DFT-r2SCAN run on La3Co2C3 (space group P-62m) finished: atomic volume = 17 Å³ per atom
SCAN+rVV10 run on lanthanum antimonide (space group F-43m, #216) finished: atomic volume = 47 Å³ per atom [experiment: LaSb (Fm-3m): volume = 34.35 Å³/atom (diffraction)]
DFT-r2SCAN run on VCoNiRh (space group Pmmm) finished: atomic volume = 12 Å³ per atom
r²SCAN+SOC run on In2PSb (space group P-4m2, #115) finished: atomic volume = 24 Å³ per atom
r²SCAN+rVV10 run on Y2LaAs2 (space group P4/mbm, #127) finished: atomic volume = 25 Å³ per atom
MACE-MPA-0 (machine-learned potential) run on In3AlAsSb3 (space group Cm, #8) finished: atomic volume = 33 Å³ per atom
DFT-PBEsol run on cubic strontium chloride, -1.5% (001) biaxial strain finished: atomic volume = 27 Å³ per atom [experiment: unstrained SrCl2 (Fm-3m): volume = 28.23 Å³/atom (diffraction)]
DFT-HSE06 run on Pt2ZnO5 (space group C2/m, #12) finished: atomic volume = 13 Å³ per atom